Calculated properties

thallium magnesium neptunium bromide (TlMgNpBr6) (P-31c, No. 163) by r²SCAN+rVV10 -> energy above hull 77 meV/atom, cohesive energy 3.58 eV/atom, density 5.03 g/cm³, formation energy with spin-orbit coupling -1.503 eV/atom
aluminum arsenide (AlAs), Be-for-Al substitution (BeAl), in the growth environment that most promotes this defect by r²SCAN with HSE06 band edges -> formation energy with Fermi level in mid gap 0.11 eV
La3CeCu2O8 (P4mm) by r²SCAN+U -> site moments (Ce) 0.37 μB
cadmium oxide (CdO) (R3m, No. 160), calculated at 300 K by r²SCAN -> frequency below which heat is carried (50%) 59 cm-1, frequency below which heat is carried (90%) 132 cm-1
MgSc3Cu2 intermetallic (P4/mmm, No. 123) by AM05 -> formation energy -0.17 eV/atom
potassium sodium ruthenium fluoride (KNaRuF6) (P-31c, No. 163) by HSE06 -> calculated band gap 2.49 eV
BaPtBi (C2/m) by r²SCAN+rVV10 -> resistivity times mean free path along worst axis 142 ×10⁻¹⁶ Ω m²
La6FeSn2 intermetallic (P-62m, No. 189) by r²SCAN -> plasma frequency 1.64 eV, rms Fermi velocity 2.33 ×10⁵ m/s, resistivity times mean free path 46.6 ×10⁻¹⁶ Ω m², lowest plasma frequency 1.16 eV, highest plasma frequency 2.32 eV, resistivity times mean free path along best axis 26.0 ×10⁻¹⁶ Ω m²
calcium yttrium gallium arsenide (CaYGa2As3) (P3m1, No. 156), (11-20) slab by RPBE -> adsorption energy of N by RPBE 0.30 eV
Zn3CdHfO6 (R3m) by PBEsol -> formation energy -1.67 eV/atom
Sr3Ca2Bi3 intermetallic (P6_3/mcm, No. 193) by r²SCAN+rVV10 -> plasma frequency 0.39 eV, rms Fermi velocity 3.11 ×10⁵ m/s, lowest plasma frequency 0.28 eV, highest plasma frequency 0.54 eV, resistivity times mean free path along best axis 661 ×10⁻¹⁶ Ω m², spin polarisation of current -44 %
tetragonal Sr8Fe8O23 by r²SCAN+U -> net magnetic moment 0.67 μB/atom
niobium selenide (Nb3Se4) (P6_3/m, No. 176) by r²SCAN -> mean interband ε2 from 800 to 2500 nm 7.8
barium copper tungsten oxide (Ba2CuWO6) (I4/mmm, No. 139), (001) slab, outermost layer half a layer of Ba, subsurface O by r²SCAN -> moment within spheres of topmost atoms (Cu) 0.66 μB
Sc3Cu4Si2 (P-62m) by r²SCAN -> reflectance (450 nm) 52 %, reflectance (550 nm) 51 %, reflectance (633 nm) 50 %, reflectance (650 nm) 50 %
ZnPo (F-43m) by LDA -> volume 31.0 Å³/atom; vs lab value: volume 31.39 Å³/atom (diffraction)
Ta2PdSe4S2 (C2/m, No. 12) by r²SCAN+rVV10 -> states at the Fermi level 0.16 per eV per atom
magnesium tantalum nitride (Mg3TaN3) (Cmcm, No. 63) by MACE-MPA-0 (machine-learned potential) -> formation energy -0.83 eV/atom
lead cadmium tin sulfide (PbCdSnS3) (P3m1, No. 156), (0001) in-plane biaxial strain of +0.75% by HSE06 -> lowest optical phonon at the zone centre (negative if imaginary) 23.10 cm⁻¹
YSc2Rh intermetallic (Cmcm, No. 63) by r²SCAN -> field gradient Vzz (Y) 5.32 ×10²¹ V/m², field gradient's asymmetry (Y) 0.15, field gradient Vzz (Sc) 0.39 ×10²¹ V/m², field gradient's asymmetry (Sc) 0.72, quadrupole coupling size (Sc) 2.10 MHz, highest NQR line (Sc) 0.424 MHz
non-crystalline Zr-Pb-Ti-O (cation ratio Zr:Pb:Ti = 50:25:25) by r²SCAN+rVV10 (remark: a learned potential made the glass; this method failed its lab check; its conductivities tend to be low) -> Allen-Feldman thermal conductivity (600 K) 0.896 W/(m K)
BiGaTe3 (P21/m) by r²SCAN+rVV10 -> electrons per atom (filled shells, Te 5s) 1.8, band centre from the valence band top (filled shells, Te 5s) -10.95 eV, electrons per atom (filled shells, Te 5p) 4.3, band centre from the valence band top (filled shells, Te 5p) -2.42 eV
Mn2Au4Cu3 (C2/m) by PET-OMat-S (machine-learned potential) -> shear modulus (Hill average) 35.66 GPa, Young's modulus (Hill average) 97.74 GPa, Poisson's ratio (Hill average) 0.370, longitudinal speed of sound in a polycrystal 3.618 km/s, transverse speed of sound in a polycrystal 1.641 km/s, elastic Debye temperature 222.6 K
rubidium scandium plutonium oxide (Rb2ScPuO6) (Fm-3m, No. 225) by r²SCAN -> energy above hull 30 meV/atom, cohesive energy 5.24 eV/atom, density 6.39 g/cm³, formation energy with spin-orbit coupling -2.721 eV/atom